rhombohedral molybdenum sesquioxide (R-3c, rhombohedral)
functional: r²SCAN+rVV10
bulk modulus: 300 GPa

orthorhombic Sn₃InLa₄ (Pmm2, orthorhombic)
functional: DFT (r2SCAN)
bulk modulus: 57 GPa

monoclinic Ga₂RhCa₂ (C2/m, monoclinic)
functional: DFT (r2SCAN)
bulk modulus: 57 GPa

YRhTe (F-43m)
functional: DFT (LDA)
bulk modulus: 118 GPa

Heusler Ni2MnSb (Fm-3m)
functional: DFT (r2SCAN)
bulk modulus: 149 GPa

hexagonal AlV₄C₂As (P-6m2, hexagonal)
functional: DFT (r2SCAN)
bulk modulus: 194 GPa

trigonal Al₄Cu₂Ni₃Pt (P3m1, trigonal)
functional: DFT-PBEsol
bulk modulus: 150 GPa

trigonal CaGe₂S₃ (P-3m1, trigonal)
functional: DFT (r2SCAN)
bulk modulus: 66 GPa

tetragonal cesium lead tribromide
functional: r²SCAN+rVV10
bulk modulus: 22 GPa
experiment: CsPbBr3 (orthorhombic perovskite, Pnma): bulk modulus = 17.5 GPa (300 K, high-pressure synchrotron powder XRD)

LaY3Ti4O12 (Pm)
functional: r²SCAN+U
bulk modulus: 185 GPa

monoclinic Bi₂CuSe₄O₁₂ (P2₁/c, monoclinic)
functional: DFT (r2SCAN)
bulk modulus: 35 GPa

tetragonal Ir₂BaBP (I4mm, tetragonal)
functional: DFT-PBEsol
bulk modulus: 109 GPa

hexagonal Mo₆Ni₂N₉ (P6₃/mcm, hexagonal)
functional: DFT (r2SCAN)
bulk modulus: 272 GPa

AgIn2AsS2 (I-4m2)
functional: DFT (r2SCAN)
bulk modulus: 58 GPa

PtPd2Ga (P4/mmm)
functional: DFT-PBEsol
bulk modulus: 209 GPa

orthorhombic NiDyC₂ (Amm2, orthorhombic)
functional: DFT (r2SCAN)
bulk modulus: 171 GPa